Crystal & Space group & Case & Theory & Remark & Result & expt. \\
\hline
Zn2In2S5 & P63mc, #186 & - & r²SCAN+rVV10 & - & bulk over shear modulus 2.64; longitudinal sound speed 4.64 km/s; transverse sound speed 2.33 km/s; mean sound speed 2.61 km/s; Debye temperature 278 K; minimum lattice thermal conductivity 0.66 W/(m K) & - \\
Co2FeGa & Fm-3m & - & r2SCAN meta-GGA & - & density 8.88 g/cm³; energy above competing phases -14 meV/atom; cohesive energy 4.48 eV/atom; states at Fermi level 0.34 per eV per atom & - \\
RbNCO & R3m, #160 & on the lattice of KNCO & PET-MAD-S 1.6 (machine-learned potential) & - & lowest optical phonon at the zone centre (negative if imaginary) 147.2 cm⁻¹ & - \\
magnesium gallium selenide & I-4, #82 & - & vdW-DF3-opt2 & - & volume 25 Å³ per atom & - \\
La2Ir2Ni & C2/m & neutral H interstitial, 30-atom cell & r²SCAN-L & - & density of states within about 0.4 eV of the Fermi level 0.625 states/eV per atom & - \\
RhAs3 & Im-3 & - & vdW-DF3-opt2 & - & formation energy -0.4 eV per atom & - \\
sodium oxalate & P21/c, #14 & - & r²SCAN+rVV10 & - & calculated band gap 3.8 eV & - \\
wurtzite-kesterite Ag2ZnSiS4 & - & - & a fit to the RPA's screening (on r²SCAN's bands) & - & inverse range of the screening 1.29 Å⁻¹ & - \\
L10 CoNi & - & - & r²SCAN with spin–orbit coupling & - & orbital moments (spins along c, Co) 0.073 μB; orbital moments (spins along c, Ni) 0.044 μB; orbital moments (spins along a, Co) 0.067 μB; orbital moments (spins along a, Ni) 0.037 μB & - \\
CaPbInCl5 & C2/c, #15 & - & r²SCAN+rVV10 & - & field gradient Vzz (In) 3.25 ×10²¹ V/m²; field gradient's asymmetry (In) 0.26; quadrupole coupling size (In) 60.6 MHz; highest NQR line (In) 10.1 MHz & - \\
SrBiO2Cl & Cmcm, #63 & - & r²SCAN+rVV10 & - & density 6.18 g/cm³; energy above competing phases -56 meV/atom; cohesive energy 4.60 eV/atom & - \\
L21 Co2HfAl & - & - & r2SCAN meta-GGA & - & vibrational free energy (50 K) 39 meV/atom; vibrational free energy (100 K) 37 meV/atom; vibrational free energy (200 K) 24 meV/atom; vibrational free energy (298 K) 1 meV/atom; vibrational free energy (600 K) -113 meV/atom; vibrational free energy (1000 K) -322 meV/atom & - \\
C14H13NO6Zn & P-1, #2 & - & r²SCAN+rVV10 & - & mean Bader charge (N) -1.35 e; mean Bader charge (H) 0.25 e; mean Bader charge (Zn) 1.37 e; mean Bader charge (C) 0.30 e; mean Bader charge (O) -1.26 e & - \\
Ag3Al5 & Fmm2, #42 & - & EAM (force field) & without LO-TO splitting & highest zone-center phonon 277 cm⁻¹ & - \\
NaIn(PO4)F & C2/c, #15 & - & HSE06 hybrid DFT & - & calculated least direct gap 5.42 eV; calculated band gap with spin-orbit coupling 5.38 eV & - \\
CaCuO2 & P4/mmm, #123 & +2% uniaxial strain along [100], other dimensions held & PBEsol+DMFT & - & largest lasting moment of a d shell in the paramagnet 0.252 μB; largest instantaneous moment of a d shell 0.796 μB; mass enhancement of the quasiparticles 2.166 & - \\
FeH2Br5 & P21/m, #11 & - & r²SCAN+U+rVV10 & - & mean Bader basin volume (Fe) 12.6 Å³; mean Bader basin volume (H) 5.9 Å³; mean Bader basin volume (Br) 39.6 Å³ & - \\
Rb4GaBr7 & C2, #5 & - & r²SCAN+rVV10 & - & field gradient Vzz (Ga) 11.2 ×10²¹ V/m²; field gradient's asymmetry (Ga) 0.17; quadrupole coupling size (Ga) 46.1 MHz; highest NQR line (Ga) 23.2 MHz & - \\
PdAsTe & P213, #198 & - & r2SCAN meta-GGA & - & shear modulus 39.2 GPa; Young's modulus 104 GPa; Poisson ratio 0.32; density 7.94 g/cm³; hydrostatic bulk modulus 95.6 GPa; universal anisotropy index 0.21 & - \\
NiPdSi2 & P21/m, #11 & - & DFT (PBEsol) & - & logarithmic mean energy of the phonons that couple 20.0 meV; product of λ and the phonons' mean square energy 192 meV² & - \\
high-temperature barium metasilicate & - & holes in the valence band & r²SCAN with spin–orbit coupling & The holes are so heavy that they may hop rather than move in bands, which the calculation assumes & Seebeck coefficient at 600 K (doping 1e+18 per cm³) 832 μV/K; Seebeck coefficient at 600 K (doping 1e+19 per cm³) 633 μV/K; Seebeck coefficient at 600 K (doping 1e+20 per cm³) 435 μV/K; Seebeck coefficient at 600 K (doping 1e+21 per cm³) 238 μV/K & - \\
LaAsS & Pnma & - & r²SCAN+rVV10 & - & energy above competing phases -103 meV/atom & - \\
C12H13NOS & P21, #4 & - & r²SCAN+rVV10 & - & elastic constant (C44) 6.3 GPa; elastic constant (C55) 6.9 GPa; elastic constant (C66) 7.9 GPa; elastic constant (C15) 2.5 GPa; elastic constant (C25) 1.6 GPa; elastic constant (C35) 1.0 GPa & - \\
zinc blende aluminum nitride & - & negative charge carriers (e⁻) & r²SCAN with spin–orbit coupling & - & Seebeck coefficient at 600 K (doping 1e+18 per cm³) -554 μV/K; Seebeck coefficient at 600 K (doping 1e+19 per cm³) -357 μV/K; Seebeck coefficient at 600 K (doping 1e+20 per cm³) -172 μV/K; Seebeck coefficient at 600 K (doping 1e+21 per cm³) -49 μV/K & - \\
Ca3Cu8Ga & R3m, #160 & - & r2SCAN meta-GGA & - & plasma frequency 3.56 eV; rms Fermi velocity 4.20 ×10⁵ m/s; resistivity times mean free path 18.6 ×10⁻¹⁶ Ω m²; lowest plasma frequency 3.35 eV; highest plasma frequency 3.94 eV; resistivity times mean free path along best axis 17.0 ×10⁻¹⁶ Ω m² & - \\
Sr6PtBi2 (10-10) & P-62m, #189 & 7.6 Å film & optPBE-vdW & - & work function 2.8 eV & - \\
Mg2InSn3 & Cmmm, #65 & - & r2SCAN meta-GGA & - & plasma frequency 7.86 eV; rms Fermi velocity 11.8 ×10⁵ m/s; resistivity times mean free path 9.81 ×10⁻¹⁶ Ω m²; lowest plasma frequency 7.17 eV; highest plasma frequency 8.29 eV; resistivity times mean free path along best axis 9.17 ×10⁻¹⁶ Ω m² & - \\
zinc blende cobalt(II) oxide & - & at 300 K & r²SCAN+U & - & frequency below which heat is carried (50%) 82 cm-1; frequency below which heat is carried (90%) 152 cm-1 & - \\
BaGaH5 & P21, #4 & - & r2SCAN meta-GGA & - & mean phonon frequency (Ba) 83 cm-1; mean phonon frequency (Ga) 136 cm-1; mean phonon frequency (H) 953 cm-1 & - \\
carbonyl sulfide & R3m, #160 & - & HSE06+D3 & - & electron effective mass 1.48 electron masses & - \\
CaPaMo2O8 & I-4, #82 & - & r²SCAN+U & - & electron density of states mass 7.5 m_e; effective density of conduction states at 300 K 5.1e+20 per cm³; distance to the next conduction band of its spin 0.48 eV; distance to the conduction bottom of the other spin 0.46 eV; hole mass 2.7 m_e; hole density of states mass 1.9 m_e & - \\
beta-gold monoselenide & - & - & rVV10 & - & volume 24 Å³ per atom & volume 23.02 Å³/atom (diffraction) \\